Computed values

crystal & space group & measured & method & remark & result \\
\hline
LaY5In3 & P6_3/mcm & - & r²SCAN & - & Curie temperature 86 K; mean field temperature 277 K; Curie Weiss temperature 277 K; magnon bandwidth 155 meV \\
Ba3LaIr2O9 & P6_3/mmc & - & r²SCAN & - & Curie temperature 38 K; mean field temperature 53 K; Curie Weiss temperature 53 K; magnon bandwidth 90 meV \\
SrPdSbO6 & P312 & - & r²SCAN & - & Curie temperature 122 K; mean field temperature 165 K; Curie Weiss temperature 165 K; magnon bandwidth 131 meV \\
RhPt3Cu & P2_1/m & - & r²SCAN & - & Curie temperature 181 K; mean field temperature 299 K; Curie Weiss temperature 265 K; magnon bandwidth 389 meV \\
Sc2HfZn5 & I4/mmm & - & r²SCAN & - & Curie temperature 71 K; mean field temperature 93 K; Curie Weiss temperature 93 K; magnon bandwidth 357 meV \\
AgFeF5 & C2/c & - & r²SCAN+U & - & Curie temperature 177 K; mean field temperature 409 K; Curie Weiss temperature -295 K; magnon bandwidth 257 meV; spin wave stiffness 87 meV Å²; exchange stiffness 1.4 pJ/m \\
Ni5GaSe8 & F-43m & - & r²SCAN & - & Curie temperature 382 K; mean field temperature 502 K; magnon bandwidth 379 meV \\
AgVP2Se6 & P1 & AgVP2Se6 (C2): Curie temperature = 29 K (powder) & r²SCAN+rVV10 & - & Curie temperature 35 K; mean field temperature 53 K; Curie Weiss temperature 53 K; magnon bandwidth 27 meV; spin wave stiffness 73 meV Å²; exchange stiffness 0.25 pJ/m \\
ScHfCo4 & F-43m & - & r²SCAN & - & Curie temperature 633 K; mean field temperature 980 K; Curie Weiss temperature 980 K; magnon bandwidth 683 meV \\
VCr3 & Fm-3m & - & r²SCAN & may be wrong, to judge by measurements & Curie temperature 2550 K; mean field temperature 3500 K; Curie Weiss temperature -6460 K; magnon bandwidth 805 meV \\
Pd4PtCu & P2/m & - & r²SCAN & - & Curie temperature 108 K; mean field temperature 129 K; Curie Weiss temperature 128 K; magnon bandwidth 282 meV \\
ScHfFeCu & P4mm & - & r²SCAN & - & Curie temperature 397 K; mean field temperature 529 K; Curie Weiss temperature 529 K \\
CsHgRuBr6 & C2 & - & r²SCAN+rVV10 & - & Curie temperature 13 K; mean field temperature 30 K; Curie Weiss temperature 30 K; magnon bandwidth 31 meV \\
EuCo2As2 & I4/mmm & - & r²SCAN+U & - & Curie temperature 184 K; mean field temperature 230 K; magnon bandwidth 244 meV \\
Mn7SiO12 & I41/acd & - & r²SCAN+U & - & Curie temperature 225 K; mean field temperature 317 K; Curie Weiss temperature 302 K; magnon bandwidth 71 meV; spin wave stiffness 66 meV Å²; exchange stiffness 3.6 pJ/m \\
Li2W(PO4)2 & P2_1/c & - & r²SCAN+U & - & Curie temperature 9.1 K; mean field temperature 12 K; Curie Weiss temperature 12 K; magnon bandwidth 4.6 meV; spin wave stiffness 17 meV Å²; exchange stiffness 0.09 pJ/m \\
Sc5ZrSn3 & P6_3/mcm & - & r²SCAN & - & Curie temperature 417 K; mean field temperature 648 K; Curie Weiss temperature 648 K; magnon bandwidth 683 meV \\
Tl3AgMn2Cl9 & P-3m1 & - & r²SCAN & - & Curie temperature 340 K; mean field temperature 429 K; Curie Weiss temperature 429 K; magnon bandwidth 75 meV \\
KNiTc2O8 & C2/m & - & r²SCAN & - & Curie temperature 134 K; mean field temperature 255 K; Curie Weiss temperature 255 K; magnon bandwidth 228 meV \\
Ti4Co2Pt3 & P-3m1 & - & r²SCAN & - & Curie temperature 98 K; mean field temperature 114 K; Curie Weiss temperature 114 K; magnon bandwidth 53 meV \\
Mg2CrV3O8 & R-3 & - & r²SCAN+U & - & Curie temperature 77 K; mean field temperature 143 K; Curie Weiss temperature -102 K; magnon bandwidth 37 meV; spin wave stiffness 86 meV Å²; exchange stiffness 0.70 pJ/m \\
RuI2Cl2 & Cmmm & - & r²SCAN & - & Curie temperature 115 K; mean field temperature 485 K; Curie Weiss temperature 485 K; magnon bandwidth 645 meV \\
Ca2AlRhO6 & C2/m & - & r²SCAN & - & Curie temperature 154 K; mean field temperature 231 K; Curie Weiss temperature 231 K; magnon bandwidth 117 meV \\
V(PO4)F & P-1 & - & r²SCAN+U & - & Curie temperature 2.9 K; mean field temperature 5.7 K; Curie Weiss temperature 4.3 K; magnon bandwidth 6.3 meV; spin wave stiffness 5.6 meV Å²; exchange stiffness 0.03 pJ/m \\
Sc6AlSb2 & P-62m & - & r²SCAN & - & Curie temperature 527 K; mean field temperature 774 K; Curie Weiss temperature 754 K; magnon bandwidth 847 meV \\
K3Na2AlF9 & P-3m1 & - & r²SCAN & - & Curie temperature 127 K; mean field temperature 323 K; Curie Weiss temperature 323 K; magnon bandwidth 847 meV \\
LiAg2F4 & Fddd & - & r²SCAN & - & Curie temperature 53 K; mean field temperature 152 K; Curie Weiss temperature 152 K; magnon bandwidth 376 meV \\
double perovskite Y2CoMnO6 & - & Curie temperature = 75 K (roughly, by magnetic measurements, on a polycrystal), Curie-Weiss temperature = 83 K (from the magnetic susceptibility, on a polycrystal) & r²SCAN+U & - & Curie temperature 129 K; mean field temperature 188 K; Curie Weiss temperature 187 K; magnon bandwidth 65 meV; spin wave stiffness 79 meV Å²; exchange stiffness 1.7 pJ/m \\
KCoFe2Cl8 & P1 & - & r²SCAN+U+rVV10 & - & Curie temperature 73 K; mean field temperature 182 K; Curie Weiss temperature -134 K; magnon bandwidth 41 meV \\
SrCa2F7 & Cm & - & r²SCAN & - & Curie temperature 2.3 K; mean field temperature 5.3 K; Curie Weiss temperature 5.3 K; magnon bandwidth 5.5 meV \\
Fe2(SO4)3 & P21/c & Curie temperature = 28.8 K (monoclinic, L-type ferrimagnetic ordering temperature), Curie-Weiss temperature = -82 K (monoclinic) & r²SCAN+U & - & Curie temperature 32 K; mean field temperature 47 K; Curie Weiss temperature -78 K; magnon bandwidth 6.0 meV \\
Cr3W(PO4)6 & P1 & - & r²SCAN+U & - & Curie temperature 69 K; mean field temperature 101 K; Curie Weiss temperature 99 K; magnon bandwidth 45 meV; spin wave stiffness 110 meV Å²; exchange stiffness 0.62 pJ/m \\